Computed values

crystal, symmetry, case, functional, ν (Hill average), polycrystalline longitudinal elastic wave velocity v_l [km s⁻¹], transverse elastic wave velocity in the polycrystal [km s⁻¹], elastic-constant Debye temperature T_D [K], observed
rock-salt CsBr, Fm-3m, -, LDA, 0.329, 2.491, 1.259, 119.8, "CsBr (CsCl structure, Pm-3m): transverse speed of sound = 1.393 km/s (polycrystal, derived from elastic constants and density, VRH average); CsBr (CsCl type, Pm-3m): longitudinal speed of sound = 2.491 km/s (single crystal, 286 K, Hill average of single-crystal constants, ultrasonic pulse); CsBr (Pm-3m): Poisson's ratio = 0.257 (polycrystal, 300 K, Hill average computed from single-crystal elastic constants), Debye temperature = 148.8 K (from elastic constants, elastic constants at 4.2 K)"
Ba2CaTeO6, Fm-3m, -, PBEsol, 0.248, 5.891, 3.410, 458.9, -
ordered Hf0.75Zr0.25N, Pm-3m, -, PBEsol, 0.251, 6.407, 3.692, 540.8, -
GeSnO3, Pm-3m, lattice parameters set to GeTiO3 values, PBE, 0.319, 7.543, 3.891, 570.5, -
cubic Li2S, -, external pressure of 15 GPa, PBE, 0.299, 8.565, 4.584, 660.3, -
rock-salt SrS, -, "biaxial ε_∥ = +2.4%, (001) plane", PBEsol, 0.211, 4.911, 2.972, 323.4, -
rock-salt PbTe, Fm-3m, -, LDA, 0.237, 3.231, 1.898, 197.2, "Poisson's ratio = 0.27 (cubic, polycrystal, 293 K), longitudinal speed of sound = 2910 m/s (rock-salt, ultrasonic), transverse speed of sound = 1610 m/s (300 K, ultrasonic pulse-echo), Debye temperature = 136 K (from elastic constants, ultrasonic wave velocity)"
FeSi-type RuSi, P213, -, PBEsol, 0.292, 6.758, 3.660, 518.5, -